Simulation summary

PBEsol with the coupling to phonons gives Mo2CuBe3 [P63/mmc] a Sommerfeld coefficient γ of 4.91 mJ/(mol K²).
r2SCAN+rVV10 gives LuBiV<sub>2</sub>O<sub>8</sub> [#119] a magnetic moment of 0.00 μB/atom.
bond-order (force field) gives zinc-blende GaAs [F-43m] (-1.5% biaxial strain in the (001) plane) a lowest optical phonon at the zone centre (negative if imaginary) of 310.1 cm⁻¹.
PET-MAD-S 1.6 (machine-learned potential) gives LiGa<sub>2</sub>Ge [#225] a lowest optical phonon at the zone centre (negative if imaginary) of 77.48 cm⁻¹.
r2SCAN+D4 predicts that Cd(OH)Cl [#186] has a formation energy of -1.32 eV/atom. Experiment gives it a formation enthalpy of -498 kJ/mol, or -1.29 eV/atom (powder, 298 K, observed value from the National Bureau of Standards thermochemical tables).
r2SCAN+rVV10 gives Nb<sub>2</sub>PTe<sub>2</sub> [#166] (wavelength: 633, thickness: 10) a least plasma energy over polarisations of 0.66 eV, a reflectance at 633 nm of 46 %, a plasmonic quality −ε1/ε2 at 633 nm of 0.00, a lightness L* of 76, a redness a* of -3 and a yellowness b* of 4.
PBEsol predicts that AlB2-type YB<sub>2</sub> [#191] (+2% uniaxial deformation along [11-20]) has a density of states within about 0.2 eV of the Fermi level of 0.325 states/eV per atom, a mean Fermi velocity of 6.011 10⁵ m/s, a Drude plasma energy (mean over directions) of 5.175 eV, a resistivity times mean free path, ρλ (mean over directions) of 11.62 10⁻¹⁶ Ω m², an energy relative to the unstrained cell of 5.132 meV/atom and a uniaxial stress, positive in tension of 6.846 GPa.
PET-OMAD-S+D3(BJ) (machine-learned potential) gives an ultrathin sheet of rhombohedral MoS<sub>2</sub> (layer count 3) a cleavage energy of 0.91 J/m2.